Calculations on KMgP in #194 with r²SCAN+rVV10 yield a calculated band gap of 1.61 eV.
Calculations on Hg2Au4S3 in #72 with r²SCAN+rVV10 yield a density of 10.75 g/cm³, an energy above competing phases of 63 meV/atom and a cohesive energy of 2.95 eV/atom.
Calculations on half-Heusler TiNiGe with DFT (PBE) yield a hole mass (harmonic mean over directions) of 0.878 m_e, a shear modulus (Hill average) of 82.66 GPa, a Young's modulus (Hill average) of 208.3 GPa, an elastic constant C11 of 237.8 GPa and an elastic constant C12 of 98.20 GPa.
Calculations on BaCdIn2Pb in I4mm with DFT (r2SCAN) yield a volume of 31.1 Å³/atom.
With DFT (r2SCAN), we obtain for Ti3O in P-31c a formation energy of -1.52 eV/atom.
With r²SCAN+U, we obtain for cubic quadruple perovskite CaMn7O12 a largest atomic moment of 3.45 μB, a magnetisation of 1.56 T, a size of the spin polarisation at Fermi level of 100 % and a lead of parallel spins over the best other order of 49 meV per magnetic atom.
Calculations on In5Sb in C2/m with r²SCAN+rVV10 yield a formation energy of -0.02 eV/atom.
Calculations on Ca2HfTiO6 in #14 with DFT (r2SCAN) yield an electronic permittivity of 4.76, a lowest optical vibration at Γ of 95 cm⁻¹, a highest vibration at Γ, with the longitudinal shift of 802 cm⁻¹ and a mean frequency of the polar vibrations of 169 cm⁻¹.
In experiments on TiF4 (Pnma), the density is 2.798 g/cm³ (293.7 K) and the cohesive energy is 5.06 eV per atom (heats of formation). With r²SCAN+rVV10, we obtain for TiF4 in Pmmn a density of 2.82 g/cm³, an energy above competing phases of 11 meV/atom and a cohesive energy of 5.33 eV/atom.
With DFT (r2SCAN), we obtain for ZrZn in #166 a magnetic moment of 0.10 μB/atom.
With hybrid DFT (HSE06), we obtain for BaCa2F6 in #71 a magnetic moment of 0.00 μB/atom.
With r²SCAN+U, we obtain for CoCrO(AsO4) in #15 a lead of parallel spins over the best other order of -11 meV per magnetic atom.
With DFT (PBEsol), we obtain for Li2BeSi in #166 a magnetic moment of 0.00 μB/atom.
With r²SCAN+rVV10, we obtain for Tl2CuSbSe3 in P213 a magnetic moment of 0.00 μB/atom.
Calculations on Na4Mg4Bi3Sb in P4mm with r²SCAN+rVV10 yield a density of 4.62 g/cm³, an energy above competing phases of 1 meV/atom and a cohesive energy of 2.40 eV/atom.
In experiments on unstrained ScAs (Fm-3m), the volume is 20.39 Å³/atom (diffraction). Calculations on rock salt ScAs in #225 (+2.4% isotropic strain within the (001) plane) with DFT (PBE) yield a volume of 21.5 Å³/atom.
With DFT (r2SCAN), we obtain for Tm2O2Se in #164 (temperature: 300, carriers: holes, doping: 19) a holes' deformation potential of 4.9 eV.
Calculations on Cs6LaSc(AsO4)4 in #12 with PBE0 yield a calculated least direct gap of 6.49 eV and a density of 4.79 g/cm³.
With DFT (PBE), we obtain for LiFePt2 in P4/mmm a density of 13.74 g/cm³, an energy above competing phases of 18 meV/atom, a cohesive energy of 4.80 eV/atom and a states at Fermi level of 0.39 per eV per atom.
With SevenNet-l3i5 (machine-learned potential), we obtain for CaCuS2 in P4/mmm a lowest optical phonon at the zone centre (negative if imaginary) of 36.88 cm⁻¹.
With DFT (r2SCAN), we obtain for SiH3F3·H2O in #4 a magnetic moment of 0.00 μB/atom.
Calculations on Tl3TaS4 in #217 with optB86b-vdW yield a density of 6.78 g/cm³ and an energy above competing phases of -33 meV/atom.
With r²SCAN+rVV10 with independent particles and HSE06's gap, we obtain for SrCaTi2O6 in #26 (gap: HSE06, wavelength: 589, thickness: 500) a spread of the onset of absorption between polarisations of 0.04 eV, an absorption coefficient at 589 nm of 0.00 per μm, a limiting solar efficiency of a film 500 nm thick of 0.0 %, an electronic permittivity by independent particles of 4.89 and a Abbe number of 20.5.
Calculations on ZnFe4CrO8 in #119 with r²SCAN+U yield a formation energy of -1.68 eV/atom.